Simulation summary

Compound  Symmetry  System  Theory  Remark  Computed band gap [eV]  lab value
cubic PtLaSb  #216  -  r2SCANh  -  0.81  -
rhombohedral Y₂AsTe  #160  -  r²SCAN  -  0.00  -
trigonal WPbBaO₆  #149  -  HSE  -  2.76  -
monoclinic YSrLiS₃  #12  -  r²SCAN  -  2.09  -
tetragonal Sn₈Zn₃Cd₄CrSb₁₆  #82  -  HSE  -  0.00  -
monoclinic Ho₃PrS₆  #11  -  HSE  4f levels left out  1.79  -
Ag2NbSbO6  R3  -  r²SCAN  -  1.58  -
monoclinic CrMn₂Na₃Se₆  #12  -  r²SCAN  -  0.00  -
orthorhombic Mg₂NBr  #33  -  HSE  -  3.17  -
monoclinic LiNa₂O₃  #8  -  PBE0  -  4.37  -
orthorhombic GaLuO₃  -  (001) facet, film thickness 10.3 Å  HSE  -  4.25  -
monoclinic CoRbCsCl₄  #11  -  HSE  -  4.68  -
rhombohedral Sn₃SeS₅  #146  -  evGW0@r2SCAN  -  2.40  -
wurtzite cadmium(II) telluride  #186  -  HSE  -  1.61  CdTe (P63mc): band gap 1.47 eV (film, UV-Vis absorption)
monoclinic MoRb₄F₁₀  #8  -  HSE  -  2.57  -
tetragonal CdLi₂I₄  #121  -  BEEF-vdW  -  2.93  -